Computed values

## CuTaO3 [R-3c]
DD-r2SCANH with spin-orbit coupling results
calculated band gap E_g: 1.82 eV
measured: band gap 2.23 eV (powder, diffuse reflectance)